compound & space group & system & lab value & functional & remark & result \\
\hline
Re(0001) on Al2O3(01−12) (corundum structure) & - & - & - & r²SCAN+rVV10 with HSE06 band edges & - & electron Schottky barrier 4.01 eV \\
orthorhombic Bi$_2$CuIrO$_8$ & Cmmm, orthorhombic & - & - & r2SCAN & - & magnitude of m$_s$(Cu) with SOC 0.56 μ_B; magnitude of m$_s$(Ir) with SOC 0.54 μ_B; net spin magnetisation including spin-orbit coupling 1.98 μB per formula unit \\
tetragonal YPdAuAg & I-4m2, tetragonal & neutral point defect Y$_{\mathrm{Ag}}$, pure-element reservoirs, 32-atom supercell & - & HSE06 & doubtful: it includes the strain energy of another functional's geometry & defect formation energy 0.67 eV \\
cubic Ta$_3$CuGe$_2$C & Fd-3m, cubic & - & - & r2SCAN & - & magnetic moment 0.00 Bohr magnetons per atom \\
orthorhombic SiS$_2$ & Ibam, orthorhombic & - & SiS2 (I-42d): volume = 21.34 Å³/atom (diffraction) & HSE06 & - & volume 31.8 Å³/atom \\
rhombohedral NaLi$_2$AlF$_6$ & R-3, rhombohedral & - & - & RPA@r²SCAN & - & ΔE$_f$ -3.42 eV per atom \\
tetragonal CuNb$_2$Sb$_3$ & P-4m2, tetragonal & +1.5% uniaxial strain parallel to [001] & - & MN12-SX & - & calculated bandgap 0.00 eV \\
monoclinic KB$_{21}$H$_{18}$ & C2, monoclinic & electrons in the conduction band & - & HSE06 + spin-orbit coupling & - & highest power factor normalised by the relaxation time at 300 K 7.6 ×10¹⁰ W/(m K² s); highest power factor normalised by the relaxation time at 600 K 5.9 ×10¹⁰ W/(m K² s); highest power factor normalised by the relaxation time at 900 K 5.1 ×10¹⁰ W/(m K² s) \\